DFT results

[r2SCAN] Li₂SrGeS₄ (I4̄2m): mean atomic volume = 21 Å3/atom; vs experiment: volume 20.73 Å³/atom (293 K, diffraction)
[HISS] Sr2Si3Al (P-6m2): mean atomic volume = 24 Å3/atom
[r2SCAN] cubic BaFeO3 (Pm-3m), +2.4% uniaxial strain along [001]: mean atomic volume = 12 Å3/atom; vs experiment: unstrained BaFeO3 (R3m): volume 13.08 Å³/atom (293 K, diffraction)
[r2SCAN+D3] wurtzite CdS: mean atomic volume = 25 Å3/atom; vs experiment: volume 25.12 Å³/atom (diffraction)